First-principles data

BaCaMg4Bi4 (Cmmm); BEEF-vdW; volume: 32.3 Å³ per atom
Ir₂PdZn₈ (#71); r2SCAN; volume: 14.3 Å³ per atom
Rb₄Nb₂OS₁₀ (#29); r2SCAN+rVV10; volume: 26.4 Å³ per atom
Hg₃ZnS₄ (#38), pressurized to 2 GPa; HISS; volume: 23.2 Å³ per atom
Sn₄OF₆ (#19); HSE06; volume: 21.1 Å³ per atom
C₁₄H₂₀BN (#11); r2SCAN+rVV10; volume: 7.8 Å³ per atom
MgLaSn₂ (#123); MACE-MPA-0 (machine-learned potential); volume: 26.8 Å³ per atom
Tl2NaRhF6 (Fm-3m); LDA; volume: 14.2 Å³ per atom [experimental value: volume = 15.49 Å³/atom (diffraction)]
Nb3RuCN2 (Immm); MACE-MPA-0 (machine-learned potential); volume: 11.8 Å³ per atom
TiTaGe₂Sb₂ (#99); r2SCAN; volume: 18.9 Å³ per atom
Sc6AsS3 (P21/m); r2SCAN; volume: 19.7 Å³ per atom
LiTlPuBr₆ (#163); r2SCAN+rVV10; volume: 33.7 Å³ per atom
Y2MgTe4 (C2/m); r2SCAN+rVV10; volume: 32.0 Å³ per atom
kotulskite (palladium monotelluride); PBEsol; volume: 21.0 Å³ per atom [experimental value: volume = 21.17 Å³/atom (diffraction)]
β-YPS (#12); r2SCAN; volume: 13.0 Å³ per atom [experimental value: volume = 12.91 Å³/atom (100 K, diffraction)]
Ti6ON2 (P-31m); r2SCAN; volume: 12.3 Å³ per atom